{"compound": "Hf₂TiTe₆", "space_group": "C2/m, #12", "method": "DFT-LDA", "remark": "doubtful: it includes the strain energy of another functional's geometry", "formation enthalpy [eV per atom]": -0.73}
{"compound": "ZrPd2NiSi4", "space_group": "Pm", "method": "DFT (PBEsol)", "formation enthalpy [eV per atom]": -0.58}
{"compound": "PtSiS", "space_group": "Pbca, #61", "method": "r2SCAN meta-GGA", "formation enthalpy [eV per atom]": -0.82}
{"compound": "NaCu₂SbSe₄", "space_group": "I4̄2m, #121", "method": "HSE06 hybrid DFT", "formation enthalpy [eV per atom]": -0.45}
{"compound": "ZrPd₂Si₂", "space_group": "I4/mmm, #139", "method": "DFT (PBEsol)", "formation enthalpy [eV per atom]": -0.87}
{"compound": "NiOBr", "space_group": "Pmmn, #59", "method": "DFT-LDA", "remark": "doubtful: it includes the strain energy of another functional's geometry", "formation enthalpy [eV per atom]": -0.84}
{"compound": "NaAg₃RuO₅", "space_group": "C2/m, #12", "method": "r2SCAN meta-GGA", "formation enthalpy [eV per atom]": -0.77}
{"compound": "PtAg5", "space_group": "P-62m", "method": "DFT-LDA", "remark": "doubtful: it includes the strain energy of another functional's geometry", "formation enthalpy [eV per atom]": 0.05}
{"compound": "NaBi3O4Cl2", "space_group": "Amm2", "method": "r2SCAN meta-GGA", "formation enthalpy [eV per atom]": -1.52}
{"compound": "ScNi2", "space_group": "Fd-3m", "method": "vdW-DF-cx", "formation enthalpy [eV per atom]": -0.55, "measured": "formation enthalpy = -129 kJ/mol (powder, direct synthesis calorimetry)"}
{"compound": "CaZnOSe", "space_group": "Pca2₁, #29", "method": "r2SCAN meta-GGA", "formation enthalpy [eV per atom]": -1.92}
{"compound": "FrPu2Cl6", "space_group": "C2/m", "method": "r2SCAN+U", "formation enthalpy [eV per atom]": -2.38}
{"compound": "MgHgS2", "space_group": "P-4m2", "method": "PET-OMAD-S (machine-learned potential)", "formation enthalpy [eV per atom]": -0.80}
{"compound": "C₂₄H₂₆Cl₂N₄O₁₂", "space_group": "P2/c, #13", "method": "r2SCAN+rVV10", "formation enthalpy [eV per atom]": -0.47}
{"compound": "NaBaCd2GeBi", "space_group": "P21/m", "method": "r2SCAN+rVV10", "formation enthalpy [eV per atom]": -0.49}
{"compound": "hexagonal zinc telluride", "space_group": "P6₃mc, #186", "method": "r2SCAN+rVV10", "formation enthalpy [eV per atom]": -0.53, "measured": "ZnTe (F-43m): formation enthalpy = -119.2 kJ/mol (experimental value from handbooks)"}